Simulation summary

crystal	space group	system	method	remark	result	expt.
C4 Rh1 Ti6	Cmcm, No. 63	-	DFT-r2SCAN	-	volume 11.9 Å^3/atom	-
Cu3 S4 Sn1	P-43m, No. 215	-	DFT-r2SCAN	-	intraband plasma frequency 2.98 eV; rms Fermi velocity ⟨v_F²⟩^(1/2) 3.69 ×10⁵ m/s; figure of merit ρ0λ 21.6 ×10⁻¹⁶ Ω m²	-
Ga6 La4 O15	Ima2, No. 46	at T = 300 K	DFT-r2SCAN	-	third-order force as a percentage of the second-order force for classical thermal displacements 16; four-phonon share of heat-carrying phonon scattering in per cent 32; wave-like tunneling share of κL in percent 57	-
B9 Hg1 Rb2 Se9	P-1, No. 2	-	DFT-r2SCAN	-	average Rb Bader charge 0.86 e; average Hg Bader charge 0.42 e; average B Bader charge 0.50 e; average Se Bader charge -0.74 e	-
h-BN	-	interstitial phosphorus atom	r2SCAN+rVV10 with HSE06 band edges	-	E(2-/-) - E_VBM 4.95 eV; E_CBM - E(2-/-) 0.57 eV	-
Rb2(H3PO4)(SeO4)	Pc	-	DFT-r2SCAN	-	electron effective mass in a direction tilted 11 degrees from the perpendicular to the ab plane 0.66 m0; b-axis electron effective mass 0.70 m0; me* at 11° from a 0.74 m0	-
Rb2LiUSe4	P2/m	-	r2SCAN+rVV10	-	net magnetization 0.00 Bohr magnetons per atom	-
Nb1 W1	P4/nmm, No. 129	(001)-oriented surface, film thickness 19.4 Å	DFT (LDA)	-	electron work function 4.13 eV	-
In1 N1 Ti3	Pm-3m, No. 221	-	AM05	-	min. optical phonon freq. at Γ (imag. as negative) 171.7 cm⁻¹	-
CaCo3(CO3)4	P1	-	r2SCAN+U	-	shortest C–O bond length 1.28 Å; shortest Co–O bond length 2.05 Å; shortest Ca–O bond length 2.38 Å	-
In2 O3	Cmcm, No. 63	-	MACE-MPA-0 (machine-learned potential)	-	volume 12.3 Å^3/atom	In2 O3 (R-3c): volume 12.61 Å³/atom (diffraction)
Ca1 Mg2 O7 Ti2	Cmc21, No. 36	at T = 300 K	DFT-r2SCAN	-	frequency at 50% cumulative lattice thermal conductivity 80 cm⁻¹; frequency at 90% cumulative lattice thermal conductivity 252 cm⁻¹	-
Te3 V2	C2/m, No. 12	-	r2SCAN with spin–orbit coupling	-	magnetocrystalline anisotropy K 1.33 MJ/m³; anisotropy energy E_ani 0.50 meV per magnetic atom	-
Co1 Ni2 Si4 V2	P3m1, No. 156	-	r2SCAN+rVV10	doubtful: it includes the strain energy of another functional's geometry	formation energy -0.20 eV atom⁻¹	-
Pr5 Sn3	P63/mcm, No. 193	(0001)-oriented surface, top layer Pr3Sn3, then 2 Pr and, on the other side, top layer 2 Pr, then Pr3Sn3	DFT-r2SCAN	-	mean surface energy γ 0.86 J/m2; average isotropic surface stress (positive = tensile) 0.0 N/m	-
half-Heusler TiRhBi	-	at T = 600 K	DFT-r2SCAN	-	third-order force as a percentage of the second-order force for classical thermal displacements 22; four-phonon share of heat-carrying phonon scattering in per cent 16; wave-like tunneling share of κL in percent 1	-
As1 Cl6 Cs1 Pb1	P312, No. 149	-	r2SCAN+rVV10	-	electron DOS mass mde 1.0 m0; effective conduction band density of states (300 K) 2.6e+19 cm^-3; gap to the next-higher conduction band 0.40 eV; hole effective mass mh* 11 m0; valence-band density-of-states effective mass 7.6 m0; valence-band effective DOS at 300 K 5.3e+20 cm^-3	-
TaMo15	Pm-3m	-	DFT-r2SCAN	-	volume 15.8 Å^3/atom	-
O6 Os2 Sr1	R32, No. 155	-	DFT-r2SCAN	-	bulk modulus 190 GPa	-
Cr1 Mg14 Mn1 O16	Pmmm, No. 47	-	DFT-HSE06	-	theoretical band gap 2.59 eV	-
C4H7N8NaO3	P-1, No. 2	electron transport	HSE06 with spin–orbit coupling	-	thermoelectric power (TEP) at 900 K with doping of 1e+18 per cubic centimetre -761 uV/K; thermoelectric power (TEP) at 900 K with doping of 1e+19 per cubic centimetre -563 uV/K; thermoelectric power (TEP) at 900 K with doping of 1e+20 per cubic centimetre -364 uV/K; thermoelectric power (TEP) at 900 K with doping of 1e+21 per cubic centimetre -166 uV/K	-
Co1 Ge1 Na2 O4	Pmn21, No. 31	-	r2SCAN+U	-	main component Vzz of the EFG tensor at Na -1.38 ×10²¹ V/m²; EFG asymmetry parameter η at the Na site 0.33; magnitude of CQ(Na) 3.47 MHz; highest pure quadrupole resonance frequency of sodium 1.77 MHz; main component Vzz of the EFG tensor at Co 2.90 ×10²¹ V/m²; EFG asymmetry parameter η at the Co site 0.97	-
Ca4 Ga2 Mg1 Zn1	R-3m, No. 166	-	DFT-r2SCAN	-	shear modulus 25.2 GPa; tensile modulus 61.6 GPa; Poisson ratio 0.22; density 3.17 g/cc; bulk modulus (K) 37.2 GPa; universal anisotropy index (5G_V/GR + KV/KR − 6) 1.5	-
Mn4CoRu3	P4/mmm	-	DFT-r2SCAN	-	bare conduction-electron plasma energy Ep 4.29 eV; smallest principal Drude plasma energy ħω_p 3.76 eV; lowest-energy plasmon 9.77 eV; solar absorptance at zero transmittance 38 %; light transmittance τv of a 10 nm layer 17 %; energy width ΔE of the hyperbolic window 0.00 eV	-
Hf3S2Se3Te	Cm	-	r2SCAN+D3(BJ)	-	volume 25.3 Å^3/atom	-
Ge2 Ni1 Pd2 Ru1	P-4m2, No. 115	+1.5% axial strain along [001] at fixed cross-section	DFT-PBEsol	-	min. optical phonon freq. at Γ (imag. as negative) 80.35 cm⁻¹	-
C2 N1 Zr3	I4/mmm, No. 139	-	PET-OMAD-S (machine-learned potential)	-	second-order elastic constant C44 124.8 GPa; ν_VRH 0.224; longitudinal wave speed cL in a polycrystal 7.843 km/s; polycrystalline shear wave velocity 4.678 km/s; elastic-constant Debye temperature TD 666.2 K	-
Gd1 La1 O2 Sb2 Zn2	P4mm, No. 99	-	r2SCAN shifted to the HSE06 gap	-	theoretical absorption onset energy minus bandgap 1.05 eV; E_onset (direct absorption, α = 10/μm) 2.41 eV; direct absorption coefficient at 589 nm 4.0 per μm; η_max of an ideal 0.5 μm thick solar cell (direct transitions only) 10.3 %	-
Ag1 Ge4 Pd2	R-3m, No. 166	-	DFT-r2SCAN	-	intraband plasma frequency 5.83 eV; rms Fermi velocity ⟨v_F²⟩^(1/2) 7.75 ×10⁵ m/s; figure of merit ρ0λ 12.0 ×10⁻¹⁶ Ω m²; lowest Drude plasma frequency 4.61 eV; plasma frequency along the direction where it is highest 6.36 eV; resistivity scaling figure of merit ρλ for the best axis 10.2 ×10⁻¹⁶ Ω m²	-
KNiAl2(PO4)3·2H2O	C2/c, No. 15	-	r2SCAN+U	-	bulk modulus 85 GPa	-
Cs1 Te5 Ti1 U1	Pmma, No. 51	-	r2SCAN+rVV10	-	orbital-resolved DOS at EF for U 6d (eV⁻¹ per U atom) 0.10; orbital-resolved DOS at EF for U 5f (eV⁻¹ per U atom) 0.93; orbital-resolved DOS at EF for Ti 3d (eV⁻¹ per Ti atom) 0.32; orbital-resolved DOS at EF for Te 5s (eV⁻¹ per Te atom) 0.008; orbital-resolved DOS at EF for Te 5p (eV⁻¹ per Te atom) 0.18	-
Ba1 O3 Se1	P21/m, No. 11	p-type transport	r2SCAN with spin–orbit coupling	-	thermoelectric power (TEP) at 600 K with doping of 1e+18 per cubic centimetre 735 uV/K; thermoelectric power (TEP) at 600 K with doping of 1e+19 per cubic centimetre 536 uV/K; thermoelectric power (TEP) at 600 K with doping of 1e+20 per cubic centimetre 339 uV/K; thermoelectric power (TEP) at 600 K with doping of 1e+21 per cubic centimetre 152 uV/K	-